DFT results

Calculations on BaMgIr in P4/nmm with DFT (r2SCAN) yield a CIELAB lightness L* of 77, a redness (a*) of -1, a CIELAB yellow-blue coordinate b* of 2 and a C* (CIELAB color) of 2.
Calculations on amorphous SiO2/predominantly crystalline HfO2 with an oxide layer of 75% terbium and 25% praseodymium with r2SCAN with HSE06's opening (remark: a learned potential made the glass; 4f levels left out) yield a calculated slab band-gap energy of 4.979 eV.
Calculations on Mg3Fe2O7 in Cmc21 (at 600 K) with r2SCAN+U yield a lattice thermal conductivity (kL) of 2.4 W/m-K, an isotopically pure lattice thermal conductivity of 2.4 W/m-K, a κ_lat (grain size 100 nm) of 2.2 W/m-K, a thermal diffusivity of the lattice of 0.61 mm²/s, an isochoric heat capacity per unit volume of 3.94 MJ/(m³ K) and an anharmonic linewidth/frequency (heat-capacity-weighted, %) of 5.7.
Calculations on LiBO2 in R-3c with hybrid DFT (HSE06) yield a calculated bandgap energy of 6.35 eV. As measured, LiBO2 (P21/c) has an optical gap of 7.56 eV (vacuum-UV transmission cutoff).
With DFT (r2SCAN), we obtain for ordered Ga0.75Al0.25N in P63mc (temperature: 300) a lattice thermal conductivity along the most conductive direction at room temperature (BTE, r2SCAN) of 142.89 W/m-K, a direction-averaged phonon thermal conductivity of the isotopically pure crystal at room temperature from the Boltzmann transport equation with r2SCAN of 148.36 W/m-K, a proportion of heat-carrying phonon scattering due to four-phonon interactions in an r2SCAN BTE calculation at room temperature of 2.8 %, a phonon mean free path at 50% cumulative lattice thermal conductivity at room temperature (BTE, r2SCAN) of 655.4 nm, an aa component of the lattice thermal conductivity tensor at room temperature (BTE with r2SCAN force constants) of 135.65 W/m-K and a component of the lattice thermal conductivity tensor along b at room temperature (DFT-r2SCAN, BTE) of 135.65 W/m-K.
With r2SCAN+rVV10, we obtain for Rb2Ce2MgS6 in C2/m an average QTAIM atomic volume of Rb of 28.5 Å^3, an average QTAIM atomic volume of Ce of 18.4 Å^3, an average QTAIM atomic volume of Mg of 6.1 Å^3 and an average QTAIM atomic volume of S of 34.0 Å^3.
With r2SCAN with HSE06 band edges, we obtain for CdS(000-1) covered by PtGe (remark: this method failed a lab check: a barrier's change between two contacts on one III–V crystal; this method failed a lab check: a barrier's change between two nitrides or other such compounds on Si or Ge) an n-type Schottky barrier of 0.39 eV and a p-type Schottky barrier of 1.77 eV.
Calculations on ZrSiSb in P4/nmm with DFT (r2SCAN) yield a ΔHf of -0.63 eV/atom.
With DFT (r2SCAN), we obtain for FePd4Cu4 in I4/mmm a CIELAB lightness L* of 85, a redness (a*) of -1, a CIELAB yellow-blue coordinate b* of 4 and a C* (CIELAB color) of 4.
With DFT (r2SCAN), we obtain for Sc3Hf4TaN8 in R-3m a luminous transmittance of a 10 nm thick film of 73 %, a hyperbolic window width of 0.00 eV and an average interband ε₂ between 800 and 2500 nm of 33.
With DFT (r2SCAN), we obtain for Fe2CoNiN in P4/mmm an average Bader charge of Fe of 0.64 e, an average Bader charge of Co of -0.03 e, an average Bader charge of Ni of 0.19 e and an average Bader charge of N of -1.44 e.
Calculations on Ti17O24N6 in C2 with hybrid DFT (HSE06) yield a calculated bandgap energy of 1.11 eV.
With MS0, we obtain for K2TiNbO6 in Fm-3m a cell volume per atom of 12.5 Å³ per atom.
Calculations on Fe10Si in C2/m with DFT (r2SCAN) (remark: metallic, and in good metals electrons carry most of the heat) yield a B/G ratio of 2.27, a P-wave velocity VP of 6.15 km/s, a shear-wave speed cs of 3.24 km/s, an average acoustic velocity of 3.62 km/s, a ΘD of 477 K and a glass limit of κ_lat of 1.4 W/m-K.
With DFT (r2SCAN), we obtain for CoRu3Ni4 in P4/mmm (remark: doubtful: the cell isn't fully relaxed) a polycrystalline shear wave velocity of 2.515 km/s and a Debye temperature derived from elastic moduli of 371.1 K.
Calculations on KSrFeBr5 in C2/c with r2SCAN+U+rVV10 yield a minimum iron–bromine bond distance d_min of 2.46 Å, a minimum strontium–bromine bond distance d_min of 2.92 Å and a minimum potassium–bromine bond distance d_min of 3.18 Å.
Calculations on FeAl6Ge2 in P-62m with LDA (VWN) yield an electronic density of states near the Fermi level (within about 0.2 eV) of 0.287 states/eV per atom.
Calculations on AgSbO3 in Fd-3m with HSE06+D3 yield a ΔHf of -1.05 eV/atom.
Calculations on InGaSSe2 in Cc with hybrid DFT (HSE06) yield a calculated bandgap energy of 2.46 eV.
Calculations on the neutral N vacancy (next to 6 Zr) in ordered Hf0.25Zr0.75N in P-6m2 (32-atom cell) with rev-vdW-DF2 yield an electronic density of states near the Fermi level (within about 0.4 eV) of 0.319 states/eV per atom.
With hybrid DFT (HSE06), we obtain for K2LiInBi2 in Ibam a calculated minimum direct energy gap of 0.69 eV and a calculated band-gap energy (incl. SOC) of 0.00 eV.
With DFT (r2SCAN), we obtain for BaBe2N2 in I4/mcm (at 600 K) a lattice thermal conductivity (kL) of 6.9 W/m-K, an isotopically pure lattice thermal conductivity of 6.9 W/m-K, a κ_lat (grain size 100 nm) of 6.2 W/m-K, a thermal diffusivity of the lattice of 2.6 mm²/s, an isochoric heat capacity per unit volume of 2.67 MJ/(m³ K) and an anharmonic linewidth/frequency (heat-capacity-weighted, %) of 3.8.
Calculations on rock-salt AgF in Fm-3m with HSE06 + SOC yield a 900 K conductivity-to-relaxation-time ratio (undoped) of 0.0084 ×10¹⁸ per Ω m s.
Calculations on half-Heusler TiIrAs with r2SCAN + SOC (remark: The undoped crystal's own electrons and holes change the coefficient by 10 μV/K or more up to 10¹⁸ per cm³ at 900 K, and the second set's often at heavier doping and lower temperature too. Those values hang on the gap, and on giving electrons and holes the same relaxation time. r2SCAN usually makes a gap too narrow. HSE06 gives these bands a gap of 1.42 eV) yield a Seebeck coefficient at zero doping and T = 600 K of -187 μV K⁻¹ and a Seebeck coefficient at zero doping and T = 900 K of -90 μV K⁻¹.
With DFT (r2SCAN), we obtain for Bi2ZnF11 in Ibam a N(EF) with SOC of 0.13 per eV per atom.
With DFT (r2SCAN), we obtain for amorphous Mg70Ga20Zn10 (remark: a learned potential made the glass) a harmonic heat capacity at 500 K of 0.650 J g⁻¹ K⁻¹ and a harmonic heat capacity at 600 K of 0.655 J g⁻¹ K⁻¹.
Calculations on Sr2CuZn2P3 in P63/mmc with DFT (r2SCAN) yield a shear modulus of 49.1 GPa, a Young's modulus E of 120 GPa, a negative ratio of transverse to axial strain of 0.22, a D_calc of 4.67 g/cm3, an inverse volume compressibility of 70.7 GPa and an AU of 0.16.
With DFT (r2SCAN), we obtain for a (100)-oriented surface of TmNiBi in F-43m (half a plane of Ni termination above TmBi, from the bulk band edges) (remark: 4f levels left out) a conduction band minimum below the vacuum level of 3.35 eV.
With DFT (r2SCAN), we obtain for La2CrGa6 in Fm-3m a bulk elastic modulus of 71 GPa.
With PET-OMat-S (machine-learned potential), we obtain for BaCdS2 in R-3m a lowest ω_opt(Γ) (< 0 if imaginary) of 57.23 cm^-1.
Calculations on Ba3PtS2 in Immm with r2SCAN+rVV10 and r2SCAN yield an αe of 2.08, an Eb (electron polaron) of 53 meV, an electron polaron effective mass of 1.1 m_0 and a mean polar LO phonon energy of 25 meV.
With PBEsol+DMFT, we obtain for MnSi6 in Cmcm a highest long-lived on-site d-electron moment in the paramagnetic (PM) phase of 0.177 Bohr magnetons, an instantaneous d-shell moment (maximum over sites) of 1.823 Bohr magnetons and a mass enhancement m*/m of 1.118.